Computed values

N3 Na1 Si2 (Cmc21, #36) / HSE06+D3 / volume 10.3 Å³ per atom [measured: volume = 10.59 Å³/atom (293 K, diffraction)]
Rb2HgZn3F12 (P21/m) / HSE06 / calculated band gap 0.00 eV
C2 N3 V2 W3 (P3m1, #156), antimony-for-tungsten substitution (Sb_W) (site 3 of 3), 1 in 12 / PBEsol+DMFT / largest lasting moment of a d shell in the paramagnet 0.110 μB / largest instantaneous moment of a d shell 1.714 μB
K6FeCl8 (Immm) / r2SCAN+U+rVV10 / energy above hull 27 meV/atom / density 2.06 g/cm³